Simulation summary

compound, symmetry, system, theory, remark, result, observed
rhombohedral Al₂Co₁₅Ce₂, "R3̄m, no. 166", -, DFT (r2SCAN), -, B0 153 GPa, -
monoclinic NpTl₂I₄Br₂, "C2/m, no. 12", -, r2SCAN+rVV10 shifted to the HSE06 gap, -, theoretical absorption edge offset above Eg 0.17 eV; direct-transition absorption onset at α = 10 × 10⁴ cm⁻¹ 3.90 eV; direct absorption coefficient at 589 nm 0.00 per μm; ideal solar conversion efficiency of a 0.5 micron thick PV cell without phonon-assisted absorption 12.4 %, -
rhombohedral AgPtMgBa, "R3m, no. 160", -, DFT (r2SCAN), -, 5p orbital population per Ba atom (occupied states) 6.0; occupied Ba 5p band centre relative to EF -13.84 eV; 5d orbital population per Pt atom (occupied states) 9.5; occupied Pt 5d band centre relative to EF -2.64 eV; 4d orbital population per Ag atom (occupied states) 9.9; occupied Ag 4d band centre relative to EF -5.13 eV, -
tetragonal MgCa₂Ba, "P4mm, no. 99", -, DFT (r2SCAN), -, Ba 5d contribution to N(EF) in states per eV per Ba atom 1.19; Ca 3d contribution to N(EF) in states per eV per Ca atom 0.66, -
orthorhombic NaBO₄H₄, "P2₁2₁2₁, no. 19", -, DFT (r2SCAN), -, E_f -1.6 eV/atom, NaBO4H4 (P-1): formation enthalpy -1.64 eV/atom (298 K)
orthorhombic PbCdK₂(001) surface, "Cmcm, no. 63", "terminated by Cd over K₂Pb, from the bulk band edges", DFT (r2SCAN), -, surface ionisation energy 3.3 eV, -
tetragonal BiSnLa₆, "P4/mmm, no. 123", -, DFT (r2SCAN), -, Vzz(Sn) -0.22 ×10²¹ V/m²; EFG asymmetry parameter η at the Sn site 0.00; Vzz(Bi) -0.62 ×10²¹ V/m²; EFG asymmetry parameter η at the Bi site 0.00; Bi quadrupolar coupling constant CQ (absolute value) 6.35 MHz; highest nuclear quadrupole resonance frequency of bismuth 1.06 MHz, -
monoclinic C₁₀H₁₂CuN₈S₂, "P2₁/c, no. 14", -, r2SCAN+rVV10, -, elastic stiffness C11 39.1 GPa; elastic stiffness C12 19.9 GPa; elastic stiffness C13 11.1 GPa; elastic stiffness C22 25.7 GPa; elastic stiffness C23 10.7 GPa; elastic stiffness C33 16.6 GPa, -
trigonal Sc₂O₂S, "P3̄m1, no. 164", n-type carriers, HSE06+SOC, -, Seebeck coefficient α for a doping density of 1e+18/cm³ at 900 K -662 μV/K; Seebeck coefficient α for a doping density of 1e+19/cm³ at 900 K -464 μV/K; Seebeck coefficient α for a doping density of 1e+20/cm³ at 900 K -270 μV/K; Seebeck coefficient α for a doping density of 1e+21/cm³ at 900 K -105 μV/K, -
K2VH2F8, P21/c, -, r2SCAN+U, -, net spin moment 0.1 Bohr magnetons per atom, -
orthorhombic GaNaTeS, "I2₁2₁2₁, no. 24", -, r2SCAN+rVV10, -, hole effective mass along the c axis 0.36 m0; hole effective mass along [100] 0.85 m0; hole mass along the b-axis 1.1 m0, -
Cu(100) on La₃TaO₇(100), -, -, r2SCAN+rVV10, this method failed a lab check: work of separation, W_sep 0.724 J/m², -
KZnPuSe3, Cmcm, -, r2SCAN+rVV10, -, 3p orbital population per K atom (occupied states) 6.0; band center ε_3p − E_VBM of occupied K states -14.26 eV; 3d orbital population per Zn atom (occupied states) 10; band center ε_3d − E_VBM of occupied Zn states -7.44 eV; 6d orbital population per Pu atom (occupied states) 2.1; 5f orbital population per Pu atom (occupied states) 5.4, -
quadruple perovskite SrCu3Fe4O12, Im-3, -, DFT (r2SCAN), -, volume magnetization μ0M 0.79 T; degree of spin polarisation at the Fermi energy 77 %, -
ThIr, Cmcm, -, DFT (r2SCAN), -, reflectivity (450 nm) 56 %; reflectivity (550 nm) 55 %; reflectivity (633 nm) 55 %; reflectivity (650 nm) 55 %, -
3R-WS₂, "R3m, no. 160", -0.5% [112̄0] uniaxial strain, PET-OMat-S+D3(BJ) (machine-learned potential), -, average κL at 300 K 126.8 W m⁻¹ K⁻¹; κph(300 K) perpendicular to the c axis 188.9 W m⁻¹ K⁻¹; c-axis phonon thermal conductivity κph at T = 300 K 2.643 W m⁻¹ K⁻¹; lattice thermal conductivity (κxx + κyy + κzz)/3 at 300 K with one isotope per element 170.4 W m⁻¹ K⁻¹, "unstrained WS2 (P63/mmc): thermal conductivity 53 W/(m K) (bilayer), thermal conductivity 124 W/(m K) (in the basal plane, 295 K), thermal conductivity 1.7 W/(m K) (along c, 295 K)"
hexagonal Zn₂Cu₃Mg, "P6₃/mmc, no. 194", -, DFT (r2SCAN), "metallic, and in good metals electrons carry most of the heat", B/G 2.18; speed of sound (longitudinal) 4.81 km/s; S-wave velocity VS 2.57 km/s; vm 2.87 km/s; θD 358 K; minimum phonon thermal conductivity 0.97 W m⁻¹ K⁻¹, -
hexagonal MnSi₂, "P6₄22, no. 181", -, DFT-PBEsol, without LO-TO splitting, maximum zone-center phonon frequency (no LO-TO splitting) 470 cm-1, -
wolframite-type TaScO₄, "P2/c, no. 13", "Ta self-interstitial (Taᵢ), at the allowed chemical potentials that minimize its formation energy", r2SCAN with HSE06 band edges, -, E_form at the VBM (q = +5) -15.03 eV; E_form at the VBM (q = +4) -11.66 eV; E_form at the VBM (q = +3) -8.29 eV; E_form at the VBM (q = +2) -4.45 eV; E_form at the VBM (q = +1) -0.49 eV; E_form at the VBM (q = 0) 3.99 eV, -
Lu2RuIr, Fm-3m, -, DFT-PBEsol, "doubtful: differences from other cells or methods may come from unequal k-meshes, smearings or other settings", GH 71.86 GPa; Young's modulus (Voigt–Reuss–Hill average) 186.6 GPa; c11 254.9 GPa; c12 103.6 GPa; c44 69.42 GPa, -
trigonal Hf₆Si₂P, "P31m, no. 157", "neutral Si-on-P antisite defect (Si(P)), 54 atoms/cell", DFT-PBEsol, -, D(E) averaged from about 0.4 eV below to about 0.4 eV above EF 0.380 states/eV per atom, -
Sb₅₅Te₄₀S₅ glass, -, -, r2SCAN with HSE06's shift, a learned potential made the glass, RI at 1550 nm 5.297, -
tetragonal GaInPt₂Ba, "P4/nmm, no. 129", -, DFT (r2SCAN), -, C_abs/V of a small sphere in water (400–700 nm) 26 μm²/μm³; C_abs/V of a small sphere in water (700–1350 nm) 5.7 μm²/μm³, -
tetragonal InMnAg₂Se₄, "I4̄, no. 82", -, r2SCAN+rVV10, -, Fermi-level density of states 0.40 per eV per atom, -
tetradymite-type Sb₂SeTe₂, -, P = 3 GPa, PBEsol+D3(BJ)-ATM, -, lowest zone-center optical phonon frequency (negative if imaginary) 59.55 cm-1, -
cubic Co₄B₆O₁₃(110) surface, "I4̄3m, no. 217", terminated by half a plane of B over 2 O, r2SCAN+U, -, occupied surface-state energy referenced to the valence band top 0.41 eV; offset of the empty surface band minimum below the bulk CBM 0.23 eV; isotropic part of the surface stress tensor (positive for tension) -0.8 N/m, -
orthorhombic AlIrSc, "Cmcm, no. 63", -, DFT (r2SCAN), -, room-temperature resistivity 30 μΩ cm, -
monoclinic AgPd₃Ca₆, "P2₁/m, no. 11", -, DFT (r2SCAN), -, shortest Pd–Pd bond length 2.82 Å; NN Ca–Pd separation 2.85 Å; NN Pd–Ag separation 2.86 Å, -
tetragonal GaIn₄Mg₄, "I4/mmm, no. 139", -, DFT (r2SCAN), -, absorptive part of the interband relative permittivity at 0.5 eV 165; absorptive part of the interband relative permittivity at 0.75 eV 116; absorptive part of the interband relative permittivity at 1 eV 84; absorptive part of the interband relative permittivity at 1.25 eV 57; absorptive part of the interband relative permittivity at 1.5 eV 34; absorptive part of the interband relative permittivity at 2 eV 15, -
rhombohedral AlZnCuSr, "R3m, no. 160", -, DFT (r2SCAN), -, real part ε1 of the complex permittivity for 633 nm light -5.5; imaginary part of the dielectric function at 633 nm 7.9, -
AgZn2InSe4, I-42m, carriers: electrons, "PBEsol, with the gap widened to HSE06's", -, ion-clamped dielectric constant (Eg increased to the HSE06 value) 7.1; static permittivity εs (HSE06-corrected band gap) 10.4, -
rhombohedral GaCu₂La, "R3̄m, no. 166", -, DFT-PBEsol, -, E_f -0.3 eV/atom, -